Computed values

| compound | space group | system | theory | remark | result | expt. |
|---|---|---|---|---|---|---|
| MnCoAl2 | P4/mmm | - | r²SCAN | - | reflectivity at 450 nm 47 %; reflectivity at 550 nm 51 %; reflectivity at 633 nm 48 %; reflectivity at 650 nm 48 % | - |
| AuPdPtSn₂ | P3m1 | using the PdAuNiSn₂ cell parameters | PET-OMat-S (machine-learned potential) | without LO-TO splitting | highest-frequency Γ mode without LO–TO splitting 213 cm-1 | - |
| delafossite AlCuO₂ | R-3m | - | HSE | - | theoretical E_g^dir 3.98 eV | - |
| S | Pbcn | - | r2SCAN+D4 | - | atomic volume 26.0 Å3/atom | volume = 26.33 Å³/atom (diffraction) |
| BaHf₄Lu₂S₁₂ | C2/m | - | r2SCAN+rVV10 | - | atomic volume 27.1 Å3/atom | - |
| Cr5VO10 | P-1 | - | r2SCAN+U | - | magnetization M 0.00 μB per atom | - |
| Y2MgAu4Al3 | P-4m2 | - | r²SCAN | - | volume-normalised absorption cross-section of a small spherical particle in water over 400–700 nm 26 μm²/μm³; volume-normalised absorption cross-section of a small spherical particle in water over 700–1350 nm 4.9 μm²/μm³ | - |
| O₉ScSr₃V₂ | P-3m1 | - | r2SCAN+U | - | volume-normalised absorption cross-section of a small spherical particle in water over 400–700 nm 3.6 μm²/μm³; volume-normalised absorption cross-section of a small spherical particle in water over 700–1350 nm 2.5 μm²/μm³ | - |
| As₄Ba₃In₂ | C2/c | - | r2SCAN+rVV10 | - | energy above hull (E_hull) 0.0 meV per atom; energy of cohesion 3.77 eV atom⁻¹; ρ_calc 5.42 g/cc | - |
| MgCd2Te3 | Cc | interstitial Zn | r2SCAN+rVV10, against HSE06's band edges | - | donor level below the CBM 0.82 eV; deepest defect level measured from the nearest band edge 0.82 eV | - |
| AuIn₅Sr₂ | Cmcm | - | r²SCAN | - | theoretical E_g (with SOC) 0.00 eV | - |
| BPTi₂ | P6₃/mmc | - | GGA-PBEsol | - | electron-phonon resistivity at 300 K 16.1 μΩ·cm | - |
| hexagonal Mg(0001)/B2 PrMg(110) interface | - | - | r2SCAN+rVV10 | - | work per unit area to separate the interface into two free surfaces 1.58 J m⁻²; shortest nearest-neighbor distance across the interface 3.04 Å; ΔΦ (film relative to the substrate) 0.420 eV | - |
| Lu6CoBr10 | P-1 | - | r2SCAN+rVV10 | - | 4p-projected electron count per Br site in the occupied bands 5.3; Br 4p-band center vs. VBM (occupied states) -4.96 eV | - |
| Ga₄LaRh₂Ru | R-3m | - | r²SCAN | - | reflectivity at 450 nm 44 %; reflectivity at 550 nm 46 %; reflectivity at 633 nm 48 %; reflectivity at 650 nm 49 % | - |
| F₅MnRb₂ | P4/mmm | - | r2SCAN+U | - | V_zz(Rb) 5.30 ×10²¹ V/m²; EFG asymmetry (Rb) 0.09; size of the Rb NMR quadrupolar coupling C_Q 17.1 MHz; maximum rubidium nuclear quadrupole resonance (NQR) frequency 8.56 MHz; V_zz(Mn) -6.64 ×10²¹ V/m²; EFG asymmetry (Mn) 0.00 | - |
| Au₂GaInZn | P3m1 | - | GGA-PBEsol | - | ΔE_f -0.16 eV atom⁻¹ | - |
| Ge₂IrNi₉ | P4/mmm | - | r²SCAN | - | size of the spin moment per iridium atom with spin-orbit interaction included 0.73 μ_B; total spin moment M_spin with spin–orbit coupling (SOC) 4.14 μB per formula unit | - |
| RbNi(CO3)2 | C2/c | - | r2SCAN+U | - | 2p-projected electron count per O site in the occupied bands 4.8; band center ε_2p − E_F of occupied O states -3.45 eV | - |
| AlCsF₆Mg | Imma | - | r²SCAN | - | ΔE_f -3.76 eV atom⁻¹ | - |
| O₆PrSbSr₂ | P2₁/c | - | r²SCAN | - | average QTAIM charge of Sr 1.62 e; average QTAIM charge of Pr 2.19 e; average QTAIM charge of Sb 3.04 e; average QTAIM charge of O -1.41 e | - |
| BaIrZn₃ | I4mm | - | HSE | - | theoretical energy gap 0.00 eV | - |
| Na₂Ni₂O₅ | P1 | - | r2SCAN+U | - | magnetization M 0.00 μB per atom | - |
| Sc₃Se₄ | Cmmm | (110) slab, terminated by a half layer of Sc, with 2 Se beneath | r²SCAN | - | E_vac − E_F 2.37 eV | - |